Simulation summary

compound	symmetry	method	melting point [K]	enthalpy of fusion from a DFT-corrected potential [kJ/mol]	volume change on fusion from a machine-learning potential with DFT corrections [%]	expt.
PdIn	Pm-3m	PET-MAD corrected by r2SCAN, by thermodynamic integration	1172	28.2	9.3	melting point 1558 K
wolframite-type ScTaO4	P2/c, #13	PET-MAD corrected by r2SCAN, by thermodynamic integration	2037	127.2	11.6	melting point 2340 °C
AcPaO4	R-3m, #166	PET-MAD corrected by r2SCAN, by thermodynamic integration	2301	123.0	10.1	-